DFT results

Formula & Space group & Functional & Result & measured \\
\hline
Pd$_3$Mo$_2$ & #139 & DFT (r2SCAN) & formation energy relative to the convex hull 55 meV per atom; E$_{coh}$ per atom 4.73 eV per atom; N(E$_F$) 0.95 per eV per atom; unenhanced Sommerfeld coefficient γ 11.15 mJ/(mol K²); mass density 11.35 g/cm3 & - \\
CaPtInGa & Cmc21 & DFT (r2SCAN) & formation energy relative to the convex hull 22 meV per atom; E$_{coh}$ per atom 4.07 eV per atom; N(E$_F$) 0.40 per eV per atom; unenhanced Sommerfeld coefficient γ 3.80 mJ/(mol K²); mass density 8.36 g/cm3; SOC-corrected formation energy -0.807 eV per atom & - \\
Zn$_4$CuMn & #123 & DFT (r2SCAN) & formation energy relative to the convex hull 39 meV per atom; E$_{coh}$ per atom 2.24 eV per atom; N(E$_F$) 0.31 per eV per atom; unenhanced Sommerfeld coefficient γ 4.38 mJ/(mol K²); mass density 7.75 g/cm3 & - \\
Ga$_{11}$Fe$_4$Mn$_9$ & #65 & DFT (r2SCAN) & formation energy relative to the convex hull 91 meV per atom; E$_{coh}$ per atom 3.41 eV per atom; N(E$_F$) 0.53 per eV per atom; unenhanced Sommerfeld coefficient γ 30.0 mJ/(mol K²); mass density 7.35 g/cm3 & - \\
ScZrGe4 & Amm2 & DFT (r2SCAN) & formation energy relative to the convex hull 0.0 meV per atom; E$_{coh}$ per atom 4.82 eV per atom; N(E$_F$) 0.27 per eV per atom; unenhanced Sommerfeld coefficient γ 3.90 mJ/(mol K²); mass density 6.45 g/cm3 & - \\
Cu$_8$MgY$_3$ & #160 & DFT (r2SCAN) & formation energy relative to the convex hull 62 meV per atom; E$_{coh}$ per atom 3.94 eV per atom; N(E$_F$) 0.61 per eV per atom; unenhanced Sommerfeld coefficient γ 17.2 mJ/(mol K²); mass density 6.86 g/cm3 & - \\
Ga$_8$Pt$_2$Rh & #12 & DFT (r2SCAN) & formation energy relative to the convex hull 87 meV per atom; E$_{coh}$ per atom 4.02 eV per atom; N(E$_F$) 0.31 per eV per atom; unenhanced Sommerfeld coefficient γ 7.9 mJ/(mol K²); mass density 9.70 g/cm3; SOC-corrected formation energy -0.415 eV per atom & - \\
CrCoIr3 & P-1 & DFT (r2SCAN) & formation energy relative to the convex hull 122 meV per atom; E$_{coh}$ per atom 5.99 eV per atom; N(E$_F$) 0.72 per eV per atom; unenhanced Sommerfeld coefficient γ 8.45 mJ/(mol K²); mass density 17.18 g/cm3; SOC-corrected formation energy -0.082 eV per atom & - \\
Ga$_2$Zr$_5$Sb & #140 & DFT (r2SCAN) & formation energy relative to the convex hull 25 meV per atom; E$_{coh}$ per atom 5.26 eV per atom; N(E$_F$) 0.95 per eV per atom; unenhanced Sommerfeld coefficient γ 17.92 mJ/(mol K²); mass density 7.14 g/cm3; SOC-corrected formation energy -0.674 eV per atom & - \\
AlYGe & #187 & DFT (r2SCAN) & formation energy relative to the convex hull 45 meV per atom; E$_{coh}$ per atom 4.54 eV per atom; N(E$_F$) 0.16 per eV per atom; unenhanced Sommerfeld coefficient γ 1.14 mJ/(mol K²); mass density 5.04 g/cm3 & - \\
Ga$_5$CoYb & #123 & DFT (r2SCAN) & formation energy relative to the convex hull 0.0 meV per atom; E$_{coh}$ per atom 3.41 eV per atom; N(E$_F$) 0.39 per eV per atom; unenhanced Sommerfeld coefficient γ 6.44 mJ/(mol K²); mass density 8.33 g/cm3; SOC-corrected formation energy -0.429 eV per atom & Sommerfeld coefficient = 11.2 mJ/(mol K²) (on a single crystal) \\
Zr9Ni2P4 & P4/mbm & DFT (r2SCAN) & formation energy relative to the convex hull 0.0 meV per atom; E$_{coh}$ per atom 6.01 eV per atom; N(E$_F$) 0.95 per eV per atom; unenhanced Sommerfeld coefficient γ 33.8 mJ/(mol K²); mass density 6.59 g/cm3 & - \\
AuY$_4$Te$_2$S & #10 & r2SCAN+rVV10 & formation energy relative to the convex hull 48 meV per atom; E$_{coh}$ per atom 5.24 eV per atom; N(E$_F$) 0.55 per eV per atom; unenhanced Sommerfeld coefficient γ 10.40 mJ/(mol K²); mass density 6.62 g/cm3; SOC-corrected formation energy -1.595 eV per atom & - \\
Os$_2$Y$_3$O$_{10}$ & #2 & DFT (r2SCAN) & formation energy relative to the convex hull 36 meV per atom; E$_{coh}$ per atom 6.31 eV per atom; N(E$_F$) 0.08 per eV per atom; unenhanced Sommerfeld coefficient γ 2.9 mJ/(mol K²); mass density 7.53 g/cm3; SOC-corrected formation energy -2.510 eV per atom & - \\
GaCu$_3$Ti & #63 & DFT (r2SCAN) & formation energy relative to the convex hull 41 meV per atom; E$_{coh}$ per atom 4.03 eV per atom; N(E$_F$) 0.38 per eV per atom; unenhanced Sommerfeld coefficient γ 4.45 mJ/(mol K²); mass density 7.91 g/cm3 & - \\
Ni$_7$Mg$_3$As$_4$ & #12 & DFT (r2SCAN) & formation energy relative to the convex hull 19 meV per atom; E$_{coh}$ per atom 3.89 eV per atom; N(E$_F$) 0.54 per eV per atom; unenhanced Sommerfeld coefficient γ 17.8 mJ/(mol K²); mass density 6.77 g/cm3 & - \\